DFT results

According to r2SCAN, rhombohedral VNi3Se3S [R3m, rhombohedral] has a Curie temperature of 231 K, a mean-field critical temperature of 421 K, a paramagnetic Curie temperature θp of 421 K and a magnon energy bandwidth of 420 meV. At the r2SCAN level, trigonal NiBiF6 [P312, trigonal] shows a Curie temperature of 251 K, a mean-field critical temperature of 304 K, a paramagnetic Curie temperature θp of 304 K and a magnon energy bandwidth of 176 meV. According to r2SCAN, Sc6RhSb2 [P-62m] has a Curie temperature of 243 K, a mean-field critical temperature of 321 K, a paramagnetic Curie temperature θp of 321 K and a magnon energy bandwidth of 230 meV. According to r2SCAN+U, triclinic V3TiO8 [P1, triclinic] has a Curie temperature of 68 K, a mean-field critical temperature of 127 K, a paramagnetic Curie temperature θp of 125 K, a magnon energy bandwidth of 122 meV, a spin stiffness D of 93 meV Å² and an exchange stiffness A of 0.80 pJ/m. According to r2SCAN, cubic Zn2ScLa [Fm-3m, cubic] has a Curie temperature of 34 K, a mean-field critical temperature of 39 K, a paramagnetic Curie temperature θp of 39 K and a magnon energy bandwidth of 65 meV. According to r2SCAN, hexagonal Sn3La5 [P6_3/mcm, hexagonal] has a Curie temperature of 304 K, a mean-field critical temperature of 459 K, a paramagnetic Curie temperature θp of 415 K and a magnon energy bandwidth of 901 meV. According to r2SCAN, cubic ReZnRa2O6 [Fm-3m, cubic] has a Curie temperature of 227 K, a mean-field critical temperature of 301 K, a paramagnetic Curie temperature θp of 301 K and a magnon energy bandwidth of 225 meV. At the r2SCAN level, triclinic CrAgOF4 [P-1, triclinic] shows a Curie temperature of 429 K, a mean-field critical temperature of 897 K and a paramagnetic Curie temperature θp of 897 K. At the r2SCAN level, cubic VHO [F-43m, cubic] shows a Curie temperature of 286 K, a mean-field critical temperature of 358 K, a paramagnetic Curie temperature θp of 358 K, a magnon energy bandwidth of 129 meV, a spin stiffness D of 165 meV Å² and an exchange stiffness A of 5.3 pJ/m. At the r2SCAN+U level, cubic V2Si2O7 [Fd-3m, cubic] shows a Curie temperature of 21 K, a mean-field critical temperature of 40 K, a paramagnetic Curie temperature θp of 40 K, a magnon energy bandwidth of 15 meV, a spin stiffness D of 9.8 meV Å² and an exchange stiffness A of 0.16 pJ/m. At the r2SCAN level, hexagonal Sn3CuTi5 [P6_3/mcm, hexagonal] shows a Curie temperature of 93 K, a mean-field critical temperature of 196 K, a paramagnetic Curie temperature θp of 196 K and a magnon energy bandwidth of 201 meV. According to r2SCAN, rhombohedral RuNa2TeO6 [R3, rhombohedral] has a Curie temperature of 33 K, a mean-field critical temperature of 67 K, a paramagnetic Curie temperature θp of 67 K and a magnon energy bandwidth of 26 meV. According to r2SCAN+U, monoclinic VNbO4 [P2_1/c, monoclinic] has a Curie temperature of 63 K, a mean-field critical temperature of 118 K, a paramagnetic Curie temperature θp of 118 K, a magnon energy bandwidth of 62 meV, a spin stiffness D of 41 meV Å² and an exchange stiffness A of 0.49 pJ/m. According to r2SCAN+U, double perovskite MoLa2LiO6 has a Curie temperature of 8.8 K, a mean-field critical temperature of 12 K, a paramagnetic Curie temperature θp of 12 K, a magnon energy bandwidth of 9.9 meV, a spin stiffness D of 29 meV Å² and an exchange stiffness A of 0.09 pJ/m. Measurements on MoLa2LiO6 (P21/c) find a Curie-Weiss temperature of -45 K (from the Curie regime above about 150 K, from the magnetic susceptibility). At the r2SCAN level, tetragonal RuCr4V5 [P4/mmm, tetragonal] shows a Curie temperature of 1030 K, a mean-field critical temperature of 1630 K, a paramagnetic Curie temperature θp of -2480 K and a magnon energy bandwidth of 701 meV. At the r2SCAN level, orthorhombic Ru3V2Ge [Cmmm, orthorhombic] shows a Curie temperature of 239 K, a mean-field critical temperature of 338 K, a paramagnetic Curie temperature θp of 121 K and a magnon energy bandwidth of 418 meV. According to r2SCAN+U, tetragonal SnCoK2O4 [I-4, tetragonal] has a Curie temperature of 6.3 K, a mean-field critical temperature of 8.0 K, a paramagnetic Curie temperature θp of 8.0 K, a magnon energy bandwidth of 2.6 meV, a spin stiffness D of 7.2 meV Å² and an exchange stiffness A of 0.07 pJ/m.